Calculated properties

Compound & Symmetry & System & Method & Result & expt. \\
\hline
Au3 Bi2 Na3 & #164 & - & DFT (r2SCAN) & net magnetic moment 0.00 μB/atom & - \\
Hf3 S5 Se1 & - & sheet & DFT-PBEsol & electron affinity 5.24 eV & - \\
Br4 Cu3 Rb1 & #155 & - & r²SCAN+rVV10 & volume 25.5 Å³/atom & - \\
C4 N4 Na2 Pd1 & #82 & - & hybrid DFT (HSE06) & static dielectric constant 4.0 & - \\
As1 Mg1 Na1 & #129 & -1% biaxial strain parallel to (001) & PET-OMat-S (machine-learned potential) & volume 23.1 Å³/atom & unstrained As1 Mg1 Na1 (P4/nmm): volume = 23.18 Å³/atom (diffraction) \\
Al1 Ga2 N2 P1 & #119 & - & DFT-PBEsol & formation energy -0.64 eV/atom & - \\
As2 Ba2 Be1 & #64 & - & DFT (r2SCAN) & formation energy -1.06 eV/atom & - \\
As1 Au7 Ba1 & #129 & - & DFT (r2SCAN) & formation energy -0.31 eV/atom & - \\